formula; space group; case; functional; theoretical energy band gap [eV]; experimental value
WNi3Zn2 intermetallic; P4/mmm, tetragonal; -; r²SCAN; 0.0; -
Cs2SiS3; C2/m; -2.25% uniaxial strain along [010], other dimensions held; SCAN0; 5.0; -
ZnHgKRbAs2; P3m1, trigonal; -; HSE; 0.0; -
Tl2AlGaS4; I-42m; -; GGA-PBEsol; 0.0; -
Rh2SbTe6; C2/m, monoclinic; spin-restricted; r2SCAN+rVV10; 0.0; -
BaTa2O6 (barium tantalum oxide); Pbam, orthorhombic; -; HSE; 4.5; BaTa2O6 (orthorhombic): band gap = 4.1 eV
C10H10Cl2N6O2Zn; P21/m, monoclinic; -; r2SCAN+rVV10; 2.8; -
AgK2As3Se6; P21/c, monoclinic; -; r2SCAN+rVV10; 1.6; -
HfSb (hafnium antimonide); P63/mmc, hexagonal; -; BEEF-vdW; 0.0; -
CuPdSbO; P4/nmm, tetragonal; lattice parameters set to PdCuAsO values; PBEsol+DMFT; 0.0; -
Ga4Al3As7 (gallium aluminum arsenide); R3m, rhombohedral; -; HISS; 2.1; -
VMo2 intermetallic; Cmcm, orthorhombic; -; PBEsol+DMFT; 0.0; -
SrCaCuO3 (strontium calcium copper oxide); Imm2, orthorhombic; -; r2SCAN+U; 1.7; -
B1 PbTe; -; uniaxial [110] strain of +2.25%; DSH; 0.8; unstrained PbTe (rock salt, Fm-3m): band gap = 0.19 eV (4 K, earlier experiment)
CdZn2S3 (cadmium zinc sulfide); P3m1, trigonal; -; GLLB-SC; 2.9; -
BaMg2Ag; R3m; -; r²SCAN; 0.0; -
In5SiS4; I4/m, tetragonal; -; HSE; 0.0; -
VNi2Al; Fm-3m; -; rMS-RPBEl; 0.0; band gap = 0 eV (Heusler, a metal, no gap)
CuMgVO4 (copper magnesium vanadium oxide); Cmcm, orthorhombic; -; HSE; 2.6; -
KSb2PO12S2; P-1, triclinic; -; HSE; 5.6; -
YScGa intermetallic; P4/nmm, tetragonal; lattice parameters set to YScSn values; HSEsol; 0.0; -
Zn2OS; I-42d; -; GW (G0W0@r2SCAN); 2.9; ZnO0.5S0.5 (alloy): band gap = 2.6 eV (films by pulsed laser deposition and ALD)
MgAl2Te4 (magnesium aluminum telluride); I-4, tetragonal; -; HSE; 2.9; -
YScAu2O6 (yttrium scandium gold oxide); P2/m, monoclinic; -; HISS+SOC; 2.4; -